Simulation summary

Task: estimate the r2SCAN+rVV10 result for ilmenite silver metaantimonate [R3̄].
Answer: atomic volume 13.6 Å³ per atom
Experiment gives AgSbO3 (Fd-3m) a volume of 13.44 Å³/atom (298 K, diffraction).

Task: estimate the PBE result for c-boron nitride ((110)-plane biaxial strain: -2%).
Answer: atomic volume 5.8 Å³ per atom
Experiment gives unstrained BN (F-43m) a volume of 5.91 Å³/atom (diffraction).

Task: estimate the r2SCAN+rVV10, averaged at 300 K result for ordered Cs₀.₅Rb₀.₅PbBr₃ [I4̄2m].
Answer: ⟨mh*⟩ 0.28 m_0

Task: estimate the HSE06@PBE result for ferroelectric sodium nitrite ((010)-plane biaxial strain: -0.5%).
Answer: calculated minimum direct band gap 4.525 eV
In experiments on unstrained NaNO2 (Imm2), the optical gap is 3.14 eV (single crystal, 298 K, approximate, optical absorption edge).

Task: estimate the r2SCAN, for the best-conducting or the mean polarisation result for magnesium silver antimonide [F4̄3m].
Answer: lowest plasmon excitation energy (polarization-averaged or polarized along the best-conducting direction) 0.55 eV

Q: What does PBEsol give for HfNiGe [F4̄3m]?
A: The CBM effective mass is 0.60 m_0.

Task: estimate the PBE+D3(BJ) result for a 2D form of 3R-molybdenum(IV) sulfide (number of layers: 1).
Answer: cleavage energy Ecl 0.53 J m⁻²

Q: What does LDA give for a sheet of BP [P63/mmc] (3 layers)?
A: The cleavage energy Ecl is 0.18 J m⁻².

Task: estimate the PBEsol result for TiVCN [P3m1].
Answer: formation energy per atom -1.05 eV per atom

Task: estimate the r2SCAN result for Ba₂Be₂HfO₆ [C2/m].
Answer: total magnetic moment per atom 0.00 μB per atom

Q: What does PBEsol, at 300 K with vibrations give for LiSi₂P₃ [Imm2]?
A: The V(300 K) from PBEsol including phonons is 18.95 Å³ per atom.

Q: What does PBEsol give for TaBeB [P6̄m2]?
A: The λ⟨ω²⟩ is 150 meV² and the logarithmically averaged phonon energy ħω_log is 30.8 meV.

Q: What does r2SCAN give for La₂Mn₃N₄ [P1̄]?
A: The atomic volume is 14.8 Å³ per atom.

Task: estimate the PET-OMAD-S (machine-learned potential) result for ZrNi₂Si₂ [I4/mmm].
Answer: bulk modulus B 167 GPa

Q: What does r2SCAN give for Na3CuTe2 [Ibam]?
A: The D_calc is 3.86 g cm⁻³, the E_hull (compound itself excluded from the hull) is 121 meV atom⁻¹ and the atomisation energy per atom is 2.69 eV per atom.

Task: estimate the r2SCAN result for Rb2O2 [P42/mnm].
Answer: atomic volume 26.9 Å³ per atom

Q: What does r2SCAN give for Li₃LuBi₂ [I4̄2d]?
A: The D_calc is 6.28 g cm⁻³ and the atomisation energy per atom is 2.94 eV per atom.

Task: estimate the PBEsol result for TaTi₃C₄ [Pm3̄m].
Answer: average DOS within approximately ±0.4 eV of the Fermi level 0.236 states/eV per atom, GH 204.1 GPa, Young's modulus (Voigt–Reuss–Hill average) 495.5 GPa, highest Γ-point phonon frequency of the simulation cell 656.4 1/cm, Hill-averaged Poisson ratio 0.214 and polycrystalline longitudinal sound velocity 8.603 km s⁻¹

Q: What does r2SCAN+D4 give for SiH₂Se [Pnna]?
A: The D_calc is 2.62 g cm⁻³ and the E_hull (compound itself excluded from the hull) is -4 meV atom⁻¹.

Task: estimate the PBEsol result for LiNi₂Sn₃ [P6̄m2].
Answer: D_calc 7.30 g cm⁻³ and total density of states (TDOS) at EF 0.37 per eV per atom

Q: What does r2SCAN+U give for Ac₂AlTiO₆ [I4/mmm]?
A: The bulk modulus B is 190 GPa.

Q: What does PBEsol+DMFT at 600 K with U = 4.8 eV give for Ba₂FeRuO₆ [Fm3̄m] (u: 4.8, double counting: following, kelvin: 600)?
A: The magnetic-ion contribution to the states at the poorer edge of the DMFT gap (0 if there is no gap or a wide band sets it) is 18 %.

Q: What does HSE06 give for Al2SnTe4 [I4]?
A: The calculated bandgap is 1.73 eV.

Q: What does PBE+D3(BJ) give for a 2D form of BiSbTe₃ [R3m] (3 layers thick)?
A: The cleavage energy Ecl is 0.48 J m⁻².

Q: What does r2SCAN give for CaMnS₂ [P4/nmm]?
A: The atomic volume is 22.9 Å³ per atom.

Q: What does PET-OMAD-S (machine-learned potential) give for ThCr2Si2-type LaIr₂Si₂ (remark: without LO-TO splitting)?
A: The top zone-centre optical mode is 405 1/cm.

Q: What does r2SCAN give for LiAlSi [P6̄m2]?
A: The total magnetic moment per atom is 0.00 μB per atom.

Task: estimate the r2SCAN+rVV10 result for LiH₅TeO₆ [P1] (spin-unpolarized).
Answer: atomic volume 8.4 Å³ per atom

Q: What does HSE06@PBE give for Ga₂AlN₃ [P3m1] (at 12 GPa)?
A: The calculated minimum direct band gap is 4.126 eV.
Experiment gives Ga2AlN3 (alloy, P63mc) a band gap of 4.09 eV (film, photoluminescence peak).

Q: What does r2SCAN+U give for Mn₂WF₇ [C2/m]?
A: The calculated Eg (direct) is 2.94 eV.

Task: estimate the r2SCAN result for MnFeCoGe₂ [Pmma].
Answer: D_calc 7.55 g cm⁻³, E_hull (compound itself excluded from the hull) 93 meV atom⁻¹, atomisation energy per atom 4.15 eV per atom and total density of states (TDOS) at EF 0.54 per eV per atom

Q: What does PBEsol give for AlBP₂ [P3m1] (-3% axial strain in the [11̄00] direction)?
A: The bulk modulus B is 113 GPa.